Simulation summary

compound & symmetry & method & effective isotropic shear modulus μ [GPa] & polycrystalline Young's modulus E [GPa] & Poisson's ratio of a randomly oriented polycrystal & C11 [GPa] & C12 [GPa] & C13 [GPa] & experimental value \\
\hline
orthorhombic CuSe₃Br & Pmna & B3LYP & 7.74 & 19.8 & 0.280 & 55.2 & 8.2 & 12.2 & - \\
cubic NdB₆ & Pm3̄m & RPBE & 104 & 258 & 0.243 & 444 & 29.5 & 29.5 & C11 = 469 GPa (single crystal, 200 K, ultrasonic), C12 = 73 GPa (single crystal, 200 K, ultrasonic) \\
2H-SnS₂ & P3̄m1 & r2SCAN0 & 17.3 & 42.4 & 0.225 & 134 & 34.8 & 3.9 & - \\
rhodochrosite (MnCO₃) & - & PBE0 & 46.5 & 122 & 0.311 & 212 & 90.3 & 70.7 & C11 = 224 GPa (Brillouin scattering), C12 = 93 GPa (Brillouin scattering), C13 = 76 GPa (Brillouin scattering) \\
chalcopyrite CuAlS₂ & - & rev-vdW-DF2 & 34.6 & 91.3 & 0.318 & 111 & 67.3 & 70.6 & - \\
hcp Co & P6₃/mmc & DFT-PBE & 105 & 270 & 0.290 & 362 & 171 & 114 & shear modulus = 75 GPa, Young's modulus = 206.84 GPa (tension), Poisson's ratio = 0.31 (polycrystal, 295 K), C11 = 307.1 GPa (hcp, single crystal, 298 K), C12 = 165 GPa (single crystal, 298 K), C13 = 103 GPa (hcp) \\
TlSe-type TlInSe₂ & - & vdW-DF3-opt2 & 15.0 & 38.5 & 0.284 & 46.1 & 18.3 & 17.0 & C11 = 42.11 GPa (single crystal, ultrasonic pulse-echo overlap), C12 = 12.59 GPa (single crystal, ultrasonic pulse-echo overlap), C13 = 8.93 GPa (single crystal, ultrasonic pulse-echo overlap) \\
orthorhombic CdSb & Pbca & r2SCAN+D3 & 22.1 & 57.8 & 0.304 & 73.6 & 36.9 & 31.8 & - \\
δ-Ni₂Si & - & DFT (LDA) & 73.2 & 199 & 0.359 & 286 & 179 & 172 & Young's modulus = 160.88 GPa \\
rock-salt LaS & Fm3̄m & DFT-HSE06 & 41.8 & 108 & 0.293 & 206 & 27.5 & 27.5 & - \\
cubic V₃Si & - & B3LYP & 45.4 & 126 & 0.389 & 263 & 153 & 153 & Young's modulus = 213 GPa (ultrasonic), Poisson's ratio = 0.298, C11 = 233.6 GPa (A15, single crystal, 77 K), C12 = 151 GPa (single crystal, 77 K, ultrasonic) \\
BaFeSi4O10 & P4/ncc & HSEsol & 30.2 & 81.6 & 0.353 & 177 & 96.5 & 62.0 & - \\
Al & - & vdW-DF2 & 19.4 & 52.4 & 0.353 & 84.2 & 47.3 & 47.3 & shear modulus = 26.1 GPa (fcc, polycrystal), Young's modulus = 69 GPa (bulk), Poisson's ratio = 0.34, C11 = 107 GPa (face-centred cubic, literature experiment), C12 = 60.41 GPa (single crystal, 300 K) \\
cubic ScF₃ & Pm3̄m & rev-vdW-DF2 & 42.0 & 110 & 0.303 & 243 & 17.8 & 17.8 & - \\
tetragonal Mn₃O₄ & I4₁/amd & optB88-vdW & 42.8 & 116 & 0.352 & 242 & 92.8 & 97.3 & - \\
AlB2-type TaB2 & P6/mmm & MS2 & 206 & 509 & 0.234 & 649 & 134 & 230 & shear modulus = 228 GPa (powder), Young's modulus = 551 GPa \\
Cr3C2 & Pnma & revPBE+D3 & 191 & 484 & 0.267 & 537 & 236 & 241 & shear modulus = 182 GPa (polycrystal, ultrasonic interferometry), Young's modulus = 373 GPa (orthorhombic, ceramic), Poisson's ratio = 0.26 (polycrystal, ultrasonic interferometry) \\